Computed values

When Ca2PF (#166) is calculated with DFT (r2SCAN), the net magnetic moment is 0.00 μB per atom.

When the (110) surface of Nb (slab thickness = 9.3 Å) is calculated with WC, the density of states within about 0.2 eV of the Fermi level is 1.337 states/eV per atom.

When Ba3In2O5F2 (#139) is calculated with DFT (r2SCAN), the volume is 16.7 Å³ per atom.

When HgZn2S3 (I-4m2) is calculated with PET-OMat-S (machine-learned potential), the formation energy is -0.57 eV per atom.

When ZnO (#216) is calculated with SCAN (remark: doubtful: it includes the strain energy of another functional's geometry), the energy relative to the wurtzite structure is 8.06 meV/atom.

We ran r2SCAN+rVV10 on Li3PaSe4 (#139) and found that its density is 5.49 g/cm³ and its cohesive energy is 4.30 eV/atom.

When LiNiInSn (F-43m) is calculated with DFT (r2SCAN), the volume is 16.6 Å³ per atom.

We ran DFT-PBEsol on AuPd2Sn (#187) (remark: doubtful: it relaxed to a cell whose proportions differ from the given one's by over 8%) and found that its computed band gap is 0.00 eV.

When RbBr3 (R-3m) is calculated with DD-r2SCANH with spin-orbit coupling, the excess of the least direct gap over the band gap by DD-r2SCANH is 0.28 eV.

We ran DFT (r2SCAN) on CoMnN2 (P-4m2) and found that its density is 5.75 g/cm³, its energy above competing phases is 58 meV/atom, its cohesive energy is 4.62 eV/atom and its states at Fermi level is 0.21 per eV per atom.

We ran PET-MAD, harmonic (on a structure that the potential relaxed and DFT didn't) on LaPt2Au3 (#191) (element: La) and found that its lowest optical phonon at Γ (negative if imaginary) by a learned potential is 27 cm⁻¹, its highest phonon at Γ without the LO shift by a learned potential is 201 cm⁻¹, its lowest phonon among the waves that double the cell (negative if imaginary) by a learned potential is 12 cm⁻¹, its most imaginary phonon (negative, or 0 if there is none) by a learned potential is 0 cm⁻¹, its top of the phonon spectrum by a learned potential is 217 cm⁻¹ and its mean phonon frequency by a learned potential is 92 cm⁻¹.

We ran DFT-PBEsol on Cu3AlS4 (P-43m) and found that its logarithmic mean energy of the phonons that couple is 14.8 meV and its product of λ and the phonons' mean square energy is 182 meV².

We ran hybrid DFT (HSE06) on CsTiF4 (#123) and found that its volume is 18.0 Å³ per atom. When CsTiF4 (P4/nmm) is measured, the volume is 16.91 Å³/atom (diffraction).

When Li6MgBr6Cl2 (#44) is calculated with hybrid DFT (HSE06), the computed band gap is 6.07 eV.

When Ta2NiC2 (#139) is calculated with DFT (r2SCAN), the density is 13.05 g/cm³, the energy above competing phases is -35 meV/atom, the cohesive energy is 7.74 eV/atom and the states at Fermi level is 0.27 per eV per atom.

When the (001) surface of BiSeCl (#62) (slab thickness = 7.5 Å) is calculated with HSE06@PBE, the computed smallest direct gap is 2.602 eV.